Computed values

[r2SCAN+rVV10] B2OS2 (C2/c): cell volume per atom = 18.0 A^3/atom
[r2SCAN+rVV10] Zr2IBrCl2 (P-1): cell volume per atom = 25.7 A^3/atom
[r2SCAN meta-GGA] Na2HgF6 (sodium mercury fluoride) (Fm-3m, #225): cell volume per atom = 14.5 A^3/atom
[r2SCAN+D3(BJ)] zinc-blende boron monophosphide: cell volume per atom = 11.5 A^3/atom; vs experiment: volume 11.68 Å³/atom (diffraction)
[r2SCANh] Ba2OTe (I-42d, #122): cell volume per atom = 33.4 A^3/atom; vs experiment: Ba2OTe (P4/nmm): volume 31.49 Å³/atom (200 K, diffraction)
[r2SCAN meta-GGA] tetragonal diplatinum silicide: cell volume per atom = 15.4 A^3/atom; vs experiment: volume 15.49 Å³/atom (diffraction)
[r2SCAN meta-GGA] NaZnInTe3 (P21): cell volume per atom = 35.0 A^3/atom
[DFT (PBE)] L12 Pd3La: cell volume per atom = 19.2 A^3/atom; vs experiment: volume 18.85 Å³/atom (diffraction)
[r2SCAN meta-GGA] L12 Ag3Mg: cell volume per atom = 17.5 A^3/atom; vs experiment: volume 17.34 Å³/atom (diffraction)
[r2SCAN meta-GGA] NaScC2O6 (R-3, #148), nonmagnetic calculation: cell volume per atom = 11.0 A^3/atom
[r2SCAN+U] FeSn2F6 (iron tin fluoride) (C2, #5): cell volume per atom = 16.3 A^3/atom
[PET-OMat-S (machine-learned potential)] tetragonal yttrium dicarbide, uniaxially strained by -2% along [001]: cell volume per atom = 13.7 A^3/atom; vs experiment: unstrained YC2 (I4/mmm): volume 13.95 Å³/atom (diffraction)
[r2SCAN meta-GGA] NbVRuC (niobium vanadium ruthenium carbide) (P-6m2, #187): cell volume per atom = 12.6 A^3/atom
[DFT (PBEsol)] CaPb3 (Pm-3m): cell volume per atom = 28.8 A^3/atom; vs experiment: volume 29.25 Å³/atom (diffraction)
[r2SCAN+rVV10] hydroromarchite (Sn3O4H2): cell volume per atom = 15.3 A^3/atom
[r2SCAN meta-GGA] LiHgCd2 intermetallic (Cmcm, #63): cell volume per atom = 19.6 A^3/atom